Compound; Symmetry; System; Functional; Remark; Result; experiment
CsCl-type YRh; -; -; PBEsol; without LO-TO splitting; highest-frequency Γ mode without LO–TO splitting 145 1/cm; -
Al2 La1; Fd-3m; keeping the Mg₂La lattice; r2SCAN; -; calculated band gap Eg 0.00 eV; -
Co1 Li3 Ni2 O6; C2; -; r2SCAN; -; "highest magnetic moment on any atom 1.62 μB; μ0M 0.00 T; E(lowest non-FM order) − E(FM) -3 meV per magnetic atom"; -
MgGeN₂ (magnesium germanium nitride); R-3m; +1.5% (0001) biaxial strain; GLLB-SC; -; calculated band gap Eg 4.10 eV; MgGeN2 (Pna21): band gap = 4.28 eV (film, optical transmittance)
Al2 As1 In1 N2; I-4m2; -; PBEsol; -; enthalpy of formation -0.42 eV atom⁻¹; -
Hf1 S5 Se1 Sn2; Cm; nanosheet, 2-layer-thick film; PBE+D3(BJ); -; cleaving energy 0.35 J/m²; -
Na1 Nb1 S2; P6₃/mmc; -; HSE06+D3; -; magnetization M 0.00 μB/atom; -
Au3 P2 Rb3; R-3m; -; PBEsol; -; calculated band gap Eg 1.20 eV; -
I2 S14 Se2; C2/m; -; r²SCAN+D4; -; magnetization M 0.00 μB/atom; -
Cl6 Li2 Ti1; C2/m; -; r²SCAN+rVV10; -; V/N 21.1 Å^3/atom; -
Co1 Sc1 Zn1 Zr1; F-43m; -; PBE; -; magnetization M 0.00 μB/atom; -
Cs3SbS4; Pnma; -; r²SCAN+rVV10; -; magnetization M 0.00 μB/atom; -
PtCuSi; F-43m; -; r2SCAN; -; "theoretical density 10.17 g/cc; density of states at the Fermi level 0.417 per eV per atom"; -
B3 zinc oxide; -; -1.2% (001) biaxial strain; Tersoff (force field); -; lowest optical-branch frequency at the BZ center (negative for an imaginary mode) 633.5 1/cm; -
Bi1 Sb1 Se1 Te2; R3m; nanosheet, 1L; LDA; -; cleaving energy 0.35 J/m²; -
Be1 Ge1 O4 Pb1; Pnma; temperature: 300; Boltzmann equation in PET-MAD, on a structure that the potential relaxed and DFT didn't; -; "mean lattice thermal conductivity κL at 300 K (BTE, machine learning potential) 3.97 W m⁻¹ K⁻¹; largest principal value of the lattice thermal conductivity tensor at 300 K (machine learning interatomic potential, phonon BTE) 4.69 W m⁻¹ K⁻¹; lattice contribution to the thermal conductivity at 300 K, minimized over direction (Boltzmann equation, ML interatomic potential) 3.14 W m⁻¹ K⁻¹; κL,max/κL,min at 300 K (MLIP, BTE) 1.49; average isotopically pure lattice thermal conductivity at 300 K (BTE, machine-learning potential) 4.01 W m⁻¹ K⁻¹; average phonon linewidth as a percentage of frequency at 300 K from a BTE calculation with a machine learning potential (MLP) 1.7 %"; -